Simulation summary

* 1T-ZrSe2 in P-3m1: HSEsol calculated direct band gap 1.78 eV; vs expt.: smallest direct gap = 1.61 eV